First-principles data

1. alpha-strontium dibromide: r²SCAN+rVV10 volume 32 Å³/atom; vs observed: volume = 32.22 Å³/atom (diffraction)
2. zinc-blende AlAs in F-43m: PBE volume 24 Å³/atom; vs observed: volume = 22.67 Å³/atom (diffraction)
3. Fe₂Nb₂SbAs in #115: LDA volume 16 Å³/atom
4. SrBa₃S₄ in #221: PET-MAD-S 1.6 (machine-learned potential) volume 32 Å³/atom
5. Al₅ZrTaTi in #123: r²SCAN volume 17 Å³/atom
6. ZnCsSb in #194: HSEsol volume 35 Å³/atom
7. Fe5GaSi4 in R-3m: r²SCAN volume 10 Å³/atom
8. GaNaS₂ in #140: r²SCAN volume 22 Å³/atom